First-principles data

Ni5Sb2 in C2/m | r²SCAN | ΔHf -0.12 eV per atom; vs experimental value: Ni5Sb2 (β'): formation enthalpy -153 kJ/mol, or -0.226 eV/atom
Y2SI in R-3m | r²SCAN | net spin moment 0.00 μB/atom
Rh2YZn3 in Pmma, #51 | PBEsol | V/N 16.1 A^3/atom
Fe2Ge3Y3 in Cmcm, #63 | r²SCAN | ΔHf -0.66 eV per atom
MgOs2Ta in Fm-3m, #225 | r²SCAN | crystal density 15.89 g cm⁻³ | formation energy with respect to competing phases 83 meV/atom | cohesive energy (E_coh) 6.71 eV per atom | DOS(EF) 0.75 per eV per atom
titanium dibromide in Fm-3m, #225 | WC | largest local magnetic moment (spin contribution) 1.477 μ_B
indium fluoride in R-3c, #167 | r2SCAN+rVV10 | V/N 14.0 A^3/atom; vs experimental value: volume 15.19 Å³/atom (diffraction)
AlCuSeTe in Pmm2, #25, temperature: 300, carriers: holes, doping: 19 | derived from HSE06 and from r2SCAN's bands with HSE06's correction to the gap (with spin-orbit coupling) | calculated band gap in the presence of spin-orbit coupling 1.29 eV